First-principles data

AlZnSr (space group #12); r²SCAN; ε′(633 nm): -1.1; imaginary relative permittivity (2nk) at 633 nm: 26
Ga<sub>4</sub>IrRh<sub>3</sub>Y<sub>2</sub> (space group #115); r²SCAN; Y-4d N(E<sub>F</sub>) per eV per Y atom: 0.55; Rh-4d N(E<sub>F</sub>) per eV per Rh atom: 0.39; Ir-5d N(E<sub>F</sub>) per eV per Ir atom: 0.22; Ga-4s N(E<sub>F</sub>) per eV per Ga atom: 0.043; Ga-4p N(E<sub>F</sub>) per eV per Ga atom: 0.35
KNa2Pu2O7 (space group Cmcm); r²SCAN shifted to the HSE06 gap; calculated offset of the absorption onset above the band gap: 0.11 eV; E<sub>onset</sub> (direct absorption, α = 10/μm): 2.49 eV; 589 nm absorption coefficient due to k-conserving transitions: 0.00 per μm; ideal solar cell efficiency η (thickness L = 0.5 μm, direct absorption): 16.0 %
Sn<sub>3</sub>Si<sub>6</sub>C (space group #44); PET-OMat-S (machine-learned potential); lowest zone-centre optic mode frequency (negative when imaginary): 56.50 1/cm
In<sub>3</sub>Y<sub>3</sub>Sb<sub>2</sub>O<sub>14</sub> (space group #12); HSE06; calculated direct band gap: 3.72 eV
RhAcSbO (space group #129); r²SCAN; total DOS at the Fermi energy calculated with SOC: 0.34 per eV per atom
ordered Ge<sub>0.75</sub>Si<sub>0.25</sub>O<sub>2</sub> (space group #154); r²SCAN; average total dielectric constant (electronic + ionic): 5.5; mean polar phonon frequency: 75 meV; ⟨ħω_ph⟩: 57 meV
tetragonal SnO, oxygen divacancy; HSE06 (remark: shallow levels aren't counted); upper limit of the stable charge-state range: 2 e; most negative thermodynamically stable charge state: 0 e
FeV<sub>2</sub> (space group #164); r²SCAN; calculated band gap: 0.0 eV
KInO2 (space group P63/mmc); MACE-MPA-0 (machine-learned potential); C<sub>44</sub>: 30.09 GPa; Hill-averaged Poisson ratio: 0.277; aggregate compressional wave velocity V<sub>P</sub>: 5.183 km s⁻¹; speed of sound (shear waves, polycrystal): 2.881 km s⁻¹; θ<sub>D</sub> from the mean sound velocity: 385.9 K
P-43m Cu3VSe4(100) on Pm-3m SrTiO3(100); r²SCAN+rVV10; shortest nearest-neighbour distance across the interface: 1.85 angstrom; interface dipole (ID): -0.698 eV
RhBiTeO<sub>6</sub> (space group #163), holes; HSE06 + spin-orbit coupling; thermoelectric power at 900 K and a carrier density of 1e+18 cm⁻³: 756 μV/K; thermoelectric power at 900 K and a carrier density of 1e+19 cm⁻³: 558 μV/K; thermoelectric power at 900 K and a carrier density of 1e+20 cm⁻³: 360 μV/K; thermoelectric power at 900 K and a carrier density of 1e+21 cm⁻³: 164 μV/K
IrPdCs<sub>2</sub>O<sub>4</sub> (space group #38); r²SCAN; hull distance: 26 meV atom⁻¹; E<sub>coh</sub> per atom: 4.10 eV atom⁻¹; density: 5.32 g/cm3; formation energy with SOC: -1.105 eV atom⁻¹
Sc2N (space group P63mc); PET-OMat-S (machine-learned potential); volume: 16 A^3/atom
Al<sub>2</sub>ScYN<sub>4</sub> (space group #10), under biaxial strain of +1.2% in the (001) plane; PBEsol; calculated band gap: 0.6 eV
Ni (space group Fm-3m); r²SCAN; mean formation energy of a set of vacancies: 1.54 eV
TiP2S6 (space group R3); rVV10; electron effective mass: 1.71 m_e
CuPt<sub>3</sub>Ca<sub>3</sub> (space group #63); r²SCAN; Im ε<sub>inter</sub> at ħω = 0.5 eV: 30; Im ε<sub>inter</sub> at ħω = 0.75 eV: 27; Im ε<sub>inter</sub> at ħω = 1 eV: 27; Im ε<sub>inter</sub> at ħω = 1.25 eV: 20; Im ε<sub>inter</sub> at ħω = 1.5 eV: 17; Im ε<sub>inter</sub> at ħω = 2 eV: 12
Cu<sub>3</sub>BaAs<sub>2</sub> (space group #12); r²SCAN; formation energy per atom: -0.5 eV atom⁻¹
tetragonal Cu<sub>2</sub>CdSiTe<sub>4</sub>(001) covered by half-Heusler ZrCoBi(100); r²SCAN+rVV10 with HSE06 band edges; VBO (ZrCoBi − Cu<sub>2</sub>CdSiTe<sub>4</sub>): 0.0990 eV; CBO (ZrCoBi − Cu<sub>2</sub>CdSiTe<sub>4</sub>): 0.255 eV
3R-CaGe<sub>2</sub>; r²SCAN; average phonon frequency of the Ca atoms: 170 1/cm; average phonon frequency of the Ge atoms: 161 1/cm
Zn<sub>2</sub>PtSrSi (space group #107); PBEsol; volume: 19 A^3/atom
CuAl2-type Fe<sub>2</sub>B; r²SCAN; modulus of rigidity (G): 138 GPa
a-As<sub>0.3</sub>Te<sub>0.26</sub>Ge<sub>0.24</sub>S<sub>0.2</sub>; r²SCAN (remark: a learned potential made the glass); low-frequency dielectric constant: 16.2
CdDyCsSe<sub>3</sub> (space group #63); LAK; volume: 33 A^3/atom [experiment: volume = 31.00 Å³/atom (153 K, diffraction)]
Pd<sub>8</sub>Pt<sub>4</sub>ScZr<sub>3</sub> (space group #139); PET-OMat-S (machine-learned potential); Voigt–Reuss–Hill shear modulus: 83.58 GPa; Young's modulus (Voigt–Reuss–Hill average): 216.7 GPa; C<sub>11</sub>: 258.8 GPa; C<sub>12</sub>: 146.5 GPa; C<sub>13</sub>: 132.7 GPa; C<sub>33</sub>: 255.3 GPa
M-Ta<sub>3</sub>LiO<sub>8</sub>, Ta-site W, Wyckoff position 8f (0.24, 0.09, 0.75); HSE06; charge-state transition level (0/+) referenced to the VBM: 3.94 eV; charge-state transition level (0/+) under the CBM: 1.00 eV; charge-state transition level (-/0) referenced to the VBM: 4.30 eV; charge-state transition level (-/0) under the CBM: 0.64 eV; charge-state transition level (2-/-) referenced to the VBM: 4.52 eV; charge-state transition level (2-/-) under the CBM: 0.42 eV
WScSi (space group #62); r²SCAN; stiffness matrix element C<sub>11</sub>: 279 GPa; stiffness matrix element C<sub>12</sub>: 123 GPa; stiffness matrix element C<sub>13</sub>: 89.1 GPa; stiffness matrix element C<sub>22</sub>: 219 GPa; stiffness matrix element C<sub>23</sub>: 105 GPa; stiffness matrix element C<sub>33</sub>: 337 GPa
Al<sub>2</sub>BaSi<sub>2</sub>O<sub>8</sub> (space group #147); r²SCAN; stiffness matrix element C<sub>11</sub>: 174 GPa; stiffness matrix element C<sub>12</sub>: 68.4 GPa; stiffness matrix element C<sub>13</sub>: 54.3 GPa; stiffness matrix element C<sub>33</sub>: 117 GPa; stiffness matrix element C<sub>44</sub>: 26.7 GPa; stiffness matrix element C<sub>14</sub>: 1.1 GPa
TiRu<sub>2</sub>Nb (space group #123); PET-OMat-S (machine-learned potential); C<sub>44</sub>: 74.47 GPa; highest phonon frequency at q = 0 for the cell used in the calculation: 246.9 1/cm; Hill-averaged Poisson ratio: 0.358; aggregate compressional wave velocity V<sub>P</sub>: 5.739 km s⁻¹; speed of sound (shear waves, polycrystal): 2.696 km s⁻¹; θ<sub>D</sub> from the mean sound velocity: 363.2 K
TaHfB<sub>2</sub>(001) surface (space group #38); BEEF-vdW, on RPBE's structures; H adsorption energy (BEEF-vdW): -0.98 eV
chalcopyrite CdSiP<sub>2</sub>; r²SCAN; highest infrared-active longitudinal optical mode frequency: 503 1/cm